Simulation summary

[PBEsol] Al2InN3 [Imm2]: formation enthalpy = -0.94 eV per atom
[r2SCAN+U] Ag2Ni2RhO6 [C2/m]: volume = 12.6 Å³/atom
[r2SCAN] Cs2AgF4 [Cmce]: volume = 21.3 Å³/atom [measured: Cs2AgF4 (I4/mmm): volume = 21.27 Å³/atom (diffraction)]
[PBEsol+DMFT] FeAs4 [C2/m], (001) surface, 9.3 Å film: largest long-lived d-shell local moment in the paramagnetic state = 0.225 μB, highest instantaneous on-site magnetic moment of the d electrons = 1.651 μB, quasiparticle mass renormalisation = 1.210
[PBEsol] (110) HNSr surface [I4mm], 7.9 Å thin film: E_vac − E_CBM = 1.35 eV
[r2SCAN] HgH2P4O12 [P21/c]: oxygen 2p occupation number per atom = 5.0, centre of gravity of the occupied O 2p states with respect to the top of the valence band = -3.28 eV
[SevenNet-0 (machine-learned potential)] AuCdSn [F-43m], cell parameters taken from AgAuSn: lowest Γ-point phonon frequency excluding acoustic modes (imaginary reported as negative) = 100.0 1/cm
[r2SCAN+rVV10] palladium thiophosphate [P-3m1]: ⟨V_Bader⟩(Pd) = 18.0 Å^3, ⟨V_Bader⟩(P) = 10.3 Å^3, ⟨V_Bader⟩(S) = 26.7 Å^3
[EAM (force field)] MoPd2 [Immm]: volume = 15.8 Å³/atom
[r2SCAN] CuO2P [I-42d]: lowest Γ-point phonon frequency excluding acoustic modes (imaginary reported as negative) = -664.0 1/cm
[r2SCAN+U+rVV10] Cl8Co2RbSb [R-3]: volume = 26.4 Å³/atom
[r2SCAN] CrHfW [Imma]: hafnium 5d density of states at the Fermi energy per eV per hafnium atom = 0.28, tungsten 5d density of states at the Fermi energy per eV per tungsten atom = 0.27, chromium 3d density of states at the Fermi energy per eV per chromium atom = 0.51
[r2SCAN] Fe2Ge2Zr [I4/mmm], cell parameters taken from Fe2ZrSi2: DOS within ~0.2 eV of EF = 0.681 states/eV per atom
[Boltzmann transport at a constant relaxation time (r2SCAN's bands fitted to HSE06's, with spin-orbit coupling)] HfTeS [P2/m], temperature: 600, bands: hse06, doping: 20: n-type Seebeck coefficient S (CRTA, n = 10²⁰ cm⁻³, T = 600 K) = -188 uV/K, conductivity effective mass at an electron concentration of 10²⁰ cm⁻³ and 600 K = 0.65 m₀, Nv*K* for electrons (n = 10²⁰ cm⁻³, T = 600 K) = 3.4, maximum n-type power factor at 600 K (τ = 10 fs) = 29.1 μW/(cm K²), maximum n-type power factor along the best axis at 600 K (τ = 10 fs) = 64.5 μW/(cm K²), peak σS² along the most favorable axis relative to σS² along the least favorable axis at equal n-type doping (600 K) = 23.0
[r2SCAN] Sr2FeAuS4 [Pccm]: theoretical density = 4.35 g/cc, formation energy with respect to competing phases = 121 meV/atom, cohesive energy = 4.25 eV per atom, density of states at the Fermi energy = 0.24 per eV per atom
[HSE06] (001) F3K2O2V surface [Pnma], K-terminated, with F beneath, from the bulk band edges: E_vac − E_CBM = 1.53 eV
[r2SCAN+U] Ba2O6SmU [I4/m]: effective mass of electrons in the (001) plane = 2.9 m₀, electron m* (∥ c) = 2.2 m₀
[r2SCAN + spin-orbit coupling] CoMnRuSn [F-43m]: Co orbital magnetic moment (spin quantization axis along [110]) = 0.043 μB, Ru orbital magnetic moment (spin quantization axis along [110]) = -0.001 μB
[r2SCAN] Mg2GeO4 [Fd-3m], +1% biaxial strain in the (001) plane: lowest Γ-point phonon frequency excluding acoustic modes (imaginary reported as negative) = 202.9 1/cm, direction-averaged optical dielectric constant = 3.179, mean long-wavelength refractive index = 1.783, linear birefringence (e-ray index minus o-ray index) = -0.009 [measured: unstrained Mg2GeO4 (spinel, Fd-3m): refractive index = 1.768 (at 589 nm)]
[r2SCAN with HSE06 band edges] barium borophosphate [P3_221], point defect H(i), in the growth environment that most promotes this defect: midgap formation energy = 2.01 eV
[HSE06] Ba2NiO6Te [Fm-3m]: calculated smallest valence-to-conduction band separation at the same k-point = 3.35 eV, calculated band gap including spin-orbit coupling = 3.35 eV
[r2SCAN] NbNiB2 [Pnma]: largest phonon frequency in the Brillouin zone = 753 1/cm, mean vibrational frequency = 404 1/cm, Debye temperature from the mean lattice vibrational frequency = 775 K, maximum phonon gap = 105 1/cm, zero-point energy (ZPE) = 75.2 meV/atom, cV(298 K) = 0.415 kJ/(kg K)
[HSE06+BSE] AgC3FLa2O9 [P-6m2] (remark: doubtful): exciton binding energy (lowest direct state) = 0.731 eV, refractive index at 589 nm including excitonic effects = 1.840
[MACE-MPA-0+D3(BJ) (machine-learned potential)] Ba2UZnO6 [Fm-3m]: volume = 15.1 Å³/atom
[r2SCAN] Bi2La3Se [P-3m1]: r.m.s. velocity on the Fermi surface = 5.31 10⁵ m/s, plasma frequency for light polarized along a = 3.07 eV, plasma frequency along the b axis = 3.07 eV, plasma frequency along the c axis = 2.10 eV
[r2SCAN] Ba2OPo [P4/nmm]: volume = 33.3 Å³/atom
[r2SCAN] CaNi2P4 [I4/mmm]: bare conduction-electron plasma energy Ep = 2.62 eV, lowest unscreened intraband plasma energy over electric-field directions = 2.23 eV, energy of the lowest plasmon mode = 17.67 eV, absorptance averaged over the solar spectrum in the opaque limit = 56 %, visible transmittance T_vis at a film thickness of 10 nm = 35 %, energy width ΔE of the hyperbolic window = 0.00 eV
[r2SCAN] ordered W0.75Mo0.25 [P4/mmm] (remark: without LO-TO splitting): highest-frequency Γ mode without LO–TO splitting = 250 1/cm
[HSE06] AlGaSe4Zn [I-4]: high-frequency dielectric constant = 5.98, refractive index = 2.44, birefringence = 0.015, reflectivity below the band gap = 0.176, αe = 25.1 Å³ per formula unit
[r2SCAN+rVV10] FeRbS2 [C2/c], evaluated at temperature T = 300 K: cubic-to-harmonic force ratio in percent at classical thermal displacements = 21, four-phonon percentage of the total scattering rate of heat-carrying phonons = 12, percentage of lattice thermal conductivity from wave-like tunnelling = 5
[r2SCAN] molybdenum(III) oxide [C2/m]: shear modulus μ = 130 GPa, Young's modulus of elasticity = 321 GPa
[r2SCAN] CHf2Zr2 [P4/mmm] (remark: doubtful): DOS within ~0.2 eV of EF = 1.150 states/eV per atom